Simulation summary

zirconium tin platinum sulfide (Zr2Sn2PtS10) [No. 164]
functional: vdW-DF-cx
hole mass (harmonic mean over directions): 1.295 m_e

Sr2In5Sn4 intermetallic [No. 12]
functional: DFT-r2SCAN
colour CIELAB (L*): 85
colour CIELAB (a*): 1
colour CIELAB (b*): -1
colour CIELAB (C*): 1

CuAuBe4 intermetallic [No. 216]
functional: DFT-r2SCAN
electrons outside the atoms per formula unit: 3.37

Ba2SrAg3 intermetallic [No. 123]
functional: DFT-r2SCAN
elastic constant (C11): 44.8 GPa
elastic constant (C12): 17.3 GPa
elastic constant (C13): 19.0 GPa
elastic constant (C33): 44.5 GPa
elastic constant (C44): 12.3 GPa
elastic constant (C66): 12.7 GPa

amorphous B58Al42 oxide
functional: r2SCAN+rVV10
remark: a learned potential made the glass
longitudinal speed of sound: 6.02 km/s
transverse speed of sound: 3.51 km/s

V5MoFe4 intermetallic [No. 123]
functional: DFT-r2SCAN
site moments (Mo): 0.41 μB

HfTa2CrC3 [R3m]
functional: PBEsol+DMFT
largest lasting moment of a d shell in the paramagnet: 0.609 μB
largest instantaneous moment of a d shell: 2.056 μB
mass enhancement of the quasiparticles: 1.237

N3S3Ti4Zr2 [No. 15]
functional: DFT-HSE06
calculated band gap: 0.00 eV

CuAl6Sb2 [P-62m]
functional: SG4
formation energy: 0.08 eV per atom

Rb2InBi intermetallic [No. 63]
functional: MACE-MPA-0 (machine-learned potential)
formation energy: -0.19 eV per atom

AlAs, C migration by the interstitial mechanism, zinc-blende, charge -2
functional: CCSD(T) embedded in RPA+
migration barrier (in all three dimensions): 1.00 eV

Cs2NaTaTe2Se2 [C2]
functional: DFT-r2SCAN
mean electronic relative permittivity: 4.256
long-wavelength refractive index (mean over directions): 2.063

BiCuO2 [P21/m]
functional: r2SCAN+U
bulk modulus: 47 GPa

(100) quadruple perovskite CaCu3Mn4O12 surface, CaCu3O4-terminated, with 2 O beneath, from the bulk band edges
functional: DFT-r2SCAN
surface electron affinity: 4.00 eV

AsC2SeV4 [No. 187]
functional: MACE-MPA-0 (machine-learned potential)
volume: 11.8 Å³ per atom

BaNi2Cu intermetallic [No. 166]
functional: DFT-r2SCAN
electrons per atom (filled shells, Ba 5p): 6.0
band centre from the Fermi level (filled shells, Ba 5p): -13.82 eV
electrons per atom (filled shells, Ni 3d): 9.0
band centre from the Fermi level (filled shells, Ni 3d): -1.56 eV
electrons per atom (filled shells, Cu 3d): 9.8
band centre from the Fermi level (filled shells, Cu 3d): -2.98 eV

perovskite CoF3K
functional: DFT-HSE06
lattice constant a: 4.085 Å
experiment: a = 4.069 Å (perovskite)

BrCl2Cu2Tl [No. 11]
functional: r2SCAN+rVV10
nearest neighbours (Cu–Cl): 2.31 Å
nearest neighbours (Cu–Br): 2.51 Å
nearest neighbours (Tl–Cl): 3.16 Å

Pb [No. 225]
functional: DFT-r2SCAN
density: 11.03 g/cm³
energy above competing phases: -1 meV/atom
cohesive energy: 2.82 eV/atom
states at Fermi level: 0.49 per eV per atom
experiment: density 11.36 g/cm³ (fcc, 293 K), cohesive energy 2.03 eV per atom (0 K)

La2Bi intermetallic [No. 139], (110) surface, terminated by half a plane of La, with LaBi beneath
functional: r2SCAN+rVV10
outer atoms move out from slab middle (La): -0.24 Å

cesium tin oxide (Cs4SnO4) [No. 14]
functional: r2SCAN+rVV10
nearest neighbours (Sn–O): 1.97 Å
nearest neighbours (Cs–O): 2.82 Å

MgZr2Ga9 intermetallic [No. 123]
functional: DFT-r2SCAN
nearest neighbours (Zr–Ga): 2.86 Å
nearest neighbours (Ga–Ga): 2.88 Å
nearest neighbours (Mg–Ga): 2.88 Å

barium arsenide (BaAs) [No. 189]
functional: r2SCAN+rVV10
mean on site force constant (Ba): 68 N/m
mean on site force constant (As): 80 N/m

manganese rhodium sulfide (Mn3RhS6) [No. 148]
functional: DFT-r2SCAN
remark: without LO-TO splitting
highest zone-center phonon: 348 cm⁻¹

AsCuGeHf [No. 129]
functional: DFT-r2SCAN
resistivity times mean free path along worst axis: 97.4 ×10⁻¹⁶ Ω m²

lutetium indium oxide (Lu7InO12) [No. 6]
functional: DFT-PBEsol
remark: doubtful
hole mass (harmonic mean over directions): 2.184 m_e

Ta2Au [Fmmm]
functional: DFT-r2SCAN
states at Fermi level with spin-orbit coupling: 0.58 per eV per atom

Al4C2SSe [No. 82], F_S defect, growth conditions most conducive to defect formation
functional: r2SCAN with HSE06 band edges
formation energy with Fermi level at valence band top (charge +1): -0.26 eV
formation energy with Fermi level at valence band top (charge 0): 1.99 eV
formation energy with Fermi level at valence band top (charge -1): 4.88 eV

potassium lithium cobalt hydride (K2LiCoH6) [No. 164]
functional: DFT-HSE06
calculated least direct gap: 4.58 eV

HfCu intermetallic [No. 67]
functional: v2-sregTM
density of states within about 0.4 eV of the Fermi level: 0.531 states/eV per atom

DyOF [R-3m], at 300 K
functional: DFT-r2SCAN
cubic forces at classical thermal displacements percent of harmonic: 15
four phonon percent of heat carrying phonons scattering: 5
tunnelling percent of conductivity: 4

triclinic CaGe2O5, at a pressure of 6 GPa
functional: PET-OMat-S+D3(BJ) (machine-learned potential)
volume: 11.0 Å³ per atom
experiment: CaGe2O5 (P-1) at ambient pressure: volume 11.35 Å³/atom (diffraction)